First-principles data

| Crystal | Space group | System | Functional | Remark | Result | measured |
|---|---|---|---|---|---|---|
| RbY2CuS4 | Cmcm | at 600 K | r2SCAN | - | lattice thermal conductivity (κ_l) along [100] 2.0 W m-1 K-1; lattice thermal conductivity along [010] 1.2 W m-1 K-1; c-axis lattice thermal conductivity 1.4 W m-1 K-1 | - |
| LiBaLaCl6 | P-31c | - | r2SCAN+rVV10 | - | volume per atom 30 Å³ per atom | - |
| C9H18N2O2 | P-1 | - | r2SCAN+rVV10 | - | E(VB) − E(VB−1) 0.04 eV | - |
| Y4SiAsTe2 | P2/m | - | r2SCAN+rVV10 | - | maximum ρλ over the transport axes 33.6 ×10⁻¹⁶ Ω m² | - |
| Au2Nb3 | I4/mmm | +2.4% biaxial strain in the (001) plane | MACE-MPA-0 (machine-learned potential) | - | lowest q = 0 optical phonon frequency ν_opt (minus sign if imaginary) 81.23 cm-1 | - |
| Co2Ti3W | P4/mmm | - | r2SCAN | - | μ_0M 0.17 T; electron spin polarisation at ε_F 27 % | - |
| CsAgI2 | Cmcm | - | derived from r2SCAN and from the RPA on the volume (on r2SCAN's orbitals) | - | relative shrinkage in the random-phase approximation (RPA) 4.1 % | - |
| Ag3NiPd | P2/m | at 4 GPa | EAM (force field) | without LO-TO splitting | highest optical phonon frequency at Γ 230 cm-1 | - |
| AuGaV2 | P4/mmm | - | r2SCAN | - | highest spin moment in any atom-centred sphere 1.69 Bohr magnetons; altermagnetic stabilisation energy, min E_other − min E_AM -14 meV per magnetic atom | - |
| Rb2K3S3 | I4/m | - | r2SCAN+rVV10 | - | volume per atom 29 Å³ per atom | - |
| Sc3Ti | Imm2 | - | r2SCAN | - | C11 109 GPa; C12 31.4 GPa; C13 45.7 GPa; C22 122 GPa; C23 29.5 GPa; C33 120 GPa | - |
| molybdenum disulfide/WSeTe bilayer | - | - | r2SCAN+rVV10 | - | binding energy between the layers 18.00 meV/Å²; separation between the two sheets 3.641 angstrom; interface dipole Δ 0.141 eV | - |
| Cu2GeTe4Zn | I-4 | - | r2SCAN+rVV10 | - | mean vibrational frequency 132 cm-1; Debye temperature θ_D from the average phonon frequency 253 K; largest gap in the phonon spectrum 15 cm-1; zero-point energy 24.5 meV/atom; specific heat c_v at 298 K 0.247 kJ/(kg K) | - |
| CaO3Te | P21/c | - | r2SCAN | - | volume per atom 17 Å³ per atom | volume = 16.89 Å³/atom (diffraction) |
| CoIr4Si3Y2 | P-4m2 | - | r2SCAN + spin-orbit coupling | - | MAE per unit volume -1.18 MJ/m³; MAE -1.2 meV per magnetic atom; magnetization due to electron spin 0.14 T | - |
| B4PAsSb2 | R3m | +0.5% uniaxial strain along [11-20] | PBEsol | - | volume per atom 15 Å³ per atom | - |
| NbNiO5Y | Pc | - | r2SCAN+U | - | formation energy from the elements -2.9 eV/atom | - |
| ordered Hf0.5Zr0.5Ga | Amm2 | - | TASK | - | N(E) within ~0.2 eV of E_F 0.456 states/eV per atom; average band velocity magnitude at E_F 5.244 10⁵ m/s | - |
| CrFeB2 | Amm2 | - | r2SCAN + spin-orbit coupling | - | magnetization due to electron spin 0.99 T | - |
| GePd2SiY | I4mm | - | r2SCAN | - | shortest Ge–Si bond length 2.37 angstrom; shortest Pd–Si bond length 2.42 angstrom; shortest Y–Ge bond length 3.17 angstrom | - |
| NbS2 | R-3m | - | r2SCAN+rVV10 | - | principal component of the electric field gradient at the niobium site -6.86 ×10²¹ V/m²; EFG asymmetry (Nb) 0.00; magnitude of the Nb quadrupole coupling constant 53.1 MHz; max. NQR freq. (Nb) 8.85 MHz; principal component of the electric field gradient at the sulfur site -1.57 ×10²¹ V/m²; EFG asymmetry (S) 0.00 | - |
| gallium phosphide/GaAs0.375P0.625 heterostructure, (001) orientation, at the in-plane lattice constant of GaP | - | - | HSE06 + spin-orbit coupling | - | barrier height for electrons going from the first layer to the second layer -0.011 eV; barrier height for holes going from the first layer to the second layer -0.317 eV; calculated band gap of the first layer 2.218 eV; calculated band gap of the second layer 1.890 eV | - |
| CdGeTe4Tl2 | I-42m | - | r2SCAN+rVV10 | - | E(VB) − E(VB−1) 0.51 eV | - |
| L10 AgPd | P4/mmm | - | r2SCAN | - | elastic shear modulus 44 GPa; modulus of elasticity 118 GPa | - |